Q: What does r2SCAN give for NaSrAs (P-62m)?
A: The magnetic moment is 0.00 μB/atom.

Q: What does LDA give for IrPtGeSi (Pmn2₁)?
A: The density of states within about 0.2 eV of the Fermi level is 0.149 states/eV per atom.

Task: estimate the PBEsol result for BaAuSF (P4/nmm).
Answer: lowest optical phonon at the zone centre (negative if imaginary) -112.7 cm⁻¹

Q: What does PBEsol give for TiSiO₄ (I-4m2)?
A: The formation energy is -2.95 eV/atom.

Q: What does PBE give for NaDyPt₄ (F-43m)?
A: The density is 14.49 g/cm³, the energy above competing phases is -51 meV/atom and the states at Fermi level is 0.91 per eV per atom.

Q: What does PBEsol give for ScAl3N4 (P3m1) (remark: without LO-TO splitting)?
A: The highest zone-center phonon is 795 cm-1.

Q: What does PET-MAD, harmonic (on a structure that the potential relaxed and DFT didn't) give for CsRbSn2Bi2 (P-6m2)?
A: The lowest optical phonon at Γ (negative if imaginary) by a learned potential is 26 cm⁻¹, the highest phonon at Γ without the LO shift by a learned potential is 134 cm⁻¹, the lowest phonon among the waves that double the cell (negative if imaginary) by a learned potential is 16 cm⁻¹, the most imaginary phonon (negative, or 0 if there is none) by a learned potential is 0 cm⁻¹, the top of the phonon spectrum by a learned potential is 134 cm⁻¹ and the mean phonon frequency by a learned potential is 75 cm⁻¹.

Task: estimate the PBEsol result for ordered Hg₀.₅Zn₀.₅Se (P3m1).
Answer: lowest optical phonon at the zone centre (negative if imaginary) 28.98 cm⁻¹

Task: estimate the r²SCAN+rVV10 result for CuCrS2 (R3m).
Answer: computed least direct gap 1.27 eV
When CuCrS2 (R3m) is measured, the smallest direct gap is 1.21 eV (nanostructure, UV-vis-NIR absorption).

Task: estimate the SCAN result for SiGe₂C (P-4m2) (+1.5% strain along [100], no Poisson relaxation).
Answer: density of states within about 0.2 eV of the Fermi level 0.054 states/eV per atom

Q: What does r2SCAN give for Ca₃Au₄Ga₄ (Immm)?
A: The density is 8.68 g/cm³, the energy above competing phases is 81 meV/atom, the cohesive energy is 3.46 eV/atom and the states at Fermi level is 0.46 per eV per atom.

Task: estimate the GFN1-xTB (tight binding) result for NbTi3N4 (P4/mmm).
Answer: lowest optical phonon at the zone centre (negative if imaginary) 117.8 cm⁻¹

Task: estimate the r²SCAN+rVV10 result for YBr3(ClO2)2 (P-1).
Answer: lowest optical vibration at Γ 12 cm⁻¹ and highest vibration at Γ, with the longitudinal shift 843 cm⁻¹

Q: What does PBEsol give for YScAlN₃ (P3m1)?
A: The formation energy is -1.63 eV/atom.

Task: estimate the r²SCAN, of the electrons alone, at long wavelengths result for tetragonal LaVO₄.
Answer: refractive index 1.978 and birefringence 0.207

Q: What does r²SCAN+rVV10 give for Ac₂NbO₄N (Pnma)?
A: The computed band gap is 2.86 eV.